For Rb, the first ionization energy is 4.18 eV.

For Sr, the first ionization energy is 5.69 eV.

Tables give the first ionization energy of Y as 6.22 eV.

The first ionization energy of Zr is 6.63 eV.

In the gas phase, Nb has a first ionization energy of 6.76 eV as a free atom.

Mo has a first ionization energy of 7.09 eV.